First-principles data

monoclinic KTaSiO5 (C2/c) was studied in r2SCAN, where its volume per atom equals 13.0 Å^3/atom.

orthorhombic Ru2GeSi (Pmma) was studied in r2SCAN, where its ΔEf equals -0.42 eV/atom.

Within r2SCAN, rhombohedral Li8Pb3 (R-3m) is found to have an elastic constant C11 of 68.1 GPa, an elastic constant C12 of 13.8 GPa, an elastic constant C13 of -1.5 GPa, an elastic constant C33 of 88.4 GPa, an elastic constant C44 of 18.5 GPa and an elastic constant C14 of -13.0 GPa.

Within r2SCAN, Cu2O (Pn-3m) (at 2 GPa) is found to have an a-axis length of 4.225 Å, a density of 6.303 g/cm^3, a mean nearest-neighbour distance of 1.829 Å, a shortest Cu–neighbor distance in the first coordination shell of 1.829 Å, a longest Cu bond length in the first coordination shell of 1.829 Å and a volumetric change of -1.504 %. As measured, Cu2O (Pn-3m) at ambient pressure has a = 4.263 Å. As measured, Cu2O (cubic, Pn-3m) at ambient pressure has a density of 6 g/cm³.

Within r2SCAN, Cr3GeC (Cmcm) is found to have a ΔEf of -0.04 eV/atom.

tetragonal LiAg2PS4 (I-42m) was studied in HSE06, where its calculated band gap Eg equals 2.77 eV.

The (0001) surface plane of hexagonal Ba3Ir2O9 (P6_3/mmc) was studied in r2SCAN, where its E_vac − E_VBM equals 4.87 eV.

Lu3MnFeSb3O14 (R-3m) was studied in HSE06 (remark: not the ground state), where its magnetic moment per atom equals 0.41 μB/atom.

Within r2SCAN shifted to the HSE06 gap, La2GeO4(CO3) (P-1) is found to have a RI at 589 nm (11° from the c axis) of 1.80, a refractive index n at 19° from [010] (λ = 589 nm) of 1.87 and a n (λ = 589 nm, E at 34° to a) of 1.89.

Within r2SCAN, the (11-20) surface of CoPt2Pd (R-3m) (8.1 Å film) is found to have an electronic DOS in a window of about ±0.2 eV centered on the Fermi energy of 0.976 states/eV per atom, a spin polarization around the Fermi energy of -54.13 % and a largest on-site spin moment of 2.258 μB.

CsCl-type LiTl was studied in r2SCAN, where its Im ε_inter at ħω = 3 eV equals 0.79 and its Im ε_inter at ħω = 5 eV equals 4.6.

rhombohedral MgIrZn2O6 (R3) (external pressure of 10 GPa) was studied in r2SCAN, where its electronic DOS in a window of about ±0.2 eV centered on the Fermi energy equals 0.598 states/eV per atom.

monoclinic Zn7Al5 (C2/m) was studied in r2SCAN, where its intraband plasma frequency equals 7.37 eV, its rms band velocity at the Fermi level equals 10.4 ×10⁵ m/s, its ρ·λ equals 10.2 ×10⁻¹⁶ Ω m², its minimum unscreened plasma frequency equals 6.49 eV, its plasma frequency along the direction where it is highest equals 7.95 eV and its ρ0λ along the best axis equals 9.30 ×10⁻¹⁶ Ω m².

Ag2ZnSiTe4 (I-4) (temperature: 300, bands: hse06, carriers: electrons, doping: 19) was studied in r2SCAN's bands fitted to HSE06's (with spin-orbit coupling), where its bandgap of the input band structure (HSE06 with SOC) equals 1.55 eV.

cubic Sc6Ru7Al16 (Fm-3m) was studied in r2SCAN, where its nearest-neighbour bond length d(Ru–Al) equals 2.51 Å and its nearest-neighbour bond length d(Sc–Al) equals 2.93 Å.

rhombohedral YGaO3 (R-3c) was studied in r2SCAN, where its lowest zone-centre optic mode frequency (negative when imaginary) equals -101.0 cm^-1, its orientationally averaged electronic relative permittivity εr,∞ equals 4.257, its mean long-wavelength refractive index equals 2.063 and its birefringence Δn (ne − no) equals -0.079.

orthorhombic Mn2IrCo2CuAl2 (I222) was studied in SevenNet-0 (machine-learned potential), where its shear modulus (VRH average) equals 34.64 GPa, its Hill-averaged Young's modulus equals 96.53 GPa, its maximum zone-centre phonon frequency ω_max of the modelled cell equals 306.6 cm^-1, its configurational energy relative to the ordered P-4m2 structure containing 100% unlike pairs equals -8.189 meV/atom, its ν (Hill average) equals 0.393 and its longitudinal acoustic velocity (polycrystalline average) equals 4.725 km/s.

orthorhombic Sc2Co2In (Cmmm) was studied in r2SCAN + SOC, where its net spin magnetization equals 0.24 T.

Gd4Ga2O9 (P21/c) (at 300 K) was studied in r2SCAN, where its cubic anharmonic force as a percentage of the harmonic force at classical thermal displacements equals 15, its % of heat-carrying phonon scattering from 4ph processes equals 6 and its 100 × κC/(κP + κC) equals 20.

Within r2SCAN, Y2CuP2O (C2/m) is found to have a volume per atom of 17.4 Å^3/atom.

Within QSGW with the vertex, tetragonal Cd3ZnTe4 (I-42m) is found to have an Eg (QSGW with vertex corrections) of 2.03 eV and a lowest direct QP bandgap (QSGW incl. vertex correction) of 2.03 eV.

orthorhombic Zr4Ga3Al (Pmm2) was studied in r2SCAN, where its real dielectric function ε1(633 nm) equals 1.9 and its dielectric loss factor ε″ at 633 nm wavelength equals 12.

tetragonal In2SnSe (I-42d) was studied in r2SCAN + SOC (remark: The undoped crystal's own electrons and holes change the coefficient by 10 μV/K or more up to 10¹⁹ per cm³ at 300 K, up to 10²⁰ at 600 K and up to 10²⁰ at 900 K, and the second set's often at heavier doping and lower temperature too. Those values, of which some even have their sign reversed, hang on the gap, and on giving electrons and holes the same relaxation time. r2SCAN can close a real gap), where its σa/τ (undoped, 300 K) equals 0.54 ×10¹⁸ per Ω m s, its σa/τ (undoped, 600 K) equals 1.5 ×10¹⁸ per Ω m s, its σa/τ (undoped, 900 K) equals 2.8 ×10¹⁸ per Ω m s, its ratio of c-axis electrical conductivity to relaxation time at 300 K without doping equals 0.98 ×10¹⁸ per Ω m s, its ratio of c-axis electrical conductivity to relaxation time at 600 K without doping equals 2.2 ×10¹⁸ per Ω m s and its ratio of c-axis electrical conductivity to relaxation time at 900 K without doping equals 3.7 ×10¹⁸ per Ω m s.

Within r2SCAN, cubic spinel CdV2O4 (remark: not the ground state) is found to have a ΔEf of -2.23 eV/atom.

a P6/mmm ScB2(11-20)/Pa-3 FeS2(100) junction was studied in r2SCAN+rVV10, where its minimum interfacial distance equals 1.82 Å and its interface dipole barrier equals -0.732 eV.

Within r2SCAN+SOC, tetragonal MoWB (P4/mbm) is found to have an electronic DOS in a window of about ±0.4 eV centered on the Fermi energy of 0.539 states/eV per atom.

Cr on Si's site in 3C-SiC (F-43m) was studied in HSE06, where its (0/+1) charge transition level above the VBM equals 0.18 eV and its (0/+1) charge transition level below the CBM equals 2.05 eV. Experiment gives SiC (4H, P63mc) a defect level below the conduction band of 0.15 eV (for Cr, donor) and a defect level below the conduction band of 0.74 eV (for Cr, donor, deeper level).

cubic Fe3Sn (Pm-3m) was studied in r2SCAN, where its magnetic moment per atom equals 1.99 μB/atom. Experimentally, Fe3Sn (P63/mmc) has a net moment of 1.7 μB/atom (at 2 K, by SQUID magnetometry, on a single crystal).

Within r2SCAN, orthorhombic Fe5Co3 (Immm) is found to have an absorption cross section per particle volume (C_abs/V) for a small sphere immersed in water, 400 to 700 nm of 14 μm²/μm³ and an absorption cross section per particle volume (C_abs/V) for a small sphere immersed in water, 700 to 1350 nm of 6.0 μm²/μm³.

Within r2SCAN, copper hopping between interstitial positions in SnO (tetragonal, 1+ charge state) (remark: this method missed its lab check) is found to have a migration energy barrier Em within the (0 0 1) plane of 0.66 eV.

Within r2SCAN+rVV10, triclinic C18H14Cl2PdS2 (P-1) is found to have an effective mass of electrons of 18.00 m_0.

Within GW (G₀W₀@r2SCAN), tetragonal PtS (P4_2/m) is found to have a calculated smallest direct band-gap energy Eg,dir of 1.00 eV, a quasiparticle weight at the valence band maximum of 0.75, a CBM quasiparticle weight Z of 0.76, a bandgap calculated with spin–orbit coupling (SOC) of 0.85 eV and a calculated SOC-corrected minimum direct gap of 0.85 eV. Experiment gives PtS (P42/mmc) an optical gap of 0.8 eV (298 K). Experiment gives PtS (tetragonal, B17, P42/mmc) an optical gap of 0.8 eV (polycrystal).